{"formula": "CGeMn2SiY2", "sg": "Cm", "xc": "r2SCAN", "shear modulus [GPa]": 63.7, "Young's modulus [GPa]": 157, "Poisson ratio": 0.23, "density [g/cm³]": 5.64, "hydrostatic bulk modulus [GPa]": 96.2, "universal anisotropy index": 0.87}
{"formula": "NbPS", "sg": "Immm", "xc": "r2SCAN", "shear modulus [GPa]": 84.2, "Young's modulus [GPa]": 213, "Poisson ratio": 0.26, "density [g/cm³]": 5.28, "hydrostatic bulk modulus [GPa]": 147, "universal anisotropy index": 0.44, "lab value": "density = 5.29 g/cm³ (powder)"}
{"formula": "HfO2", "sg": "Pbcn", "xc": "r2SCAN", "shear modulus [GPa]": 82.7, "Young's modulus [GPa]": 217, "Poisson ratio": 0.31, "density [g/cm³]": 9.51, "hydrostatic bulk modulus [GPa]": 187, "universal anisotropy index": 0.65, "lab value": "HfO2 (P21/c): shear modulus = 109.2 GPa (powder, sonic resonance at room temperature); HfO2 (PbCl2 type, Pnma): bulk modulus = 340 GPa; HfO2 (monoclinic, P21/c): Young's modulus = 240 GPa (298 K); HfO2 (phase not stated): Poisson's ratio = 0.2, density = 10.108 g/cm³ (X-ray diffraction)"}
{"formula": "BaSb", "sg": "P-6m2", "xc": "r2SCAN+rVV10", "shear modulus [GPa]": 16.2, "Young's modulus [GPa]": 41.1, "Poisson ratio": 0.27, "density [g/cm³]": 5.03, "hydrostatic bulk modulus [GPa]": 29.4, "universal anisotropy index": 0.37}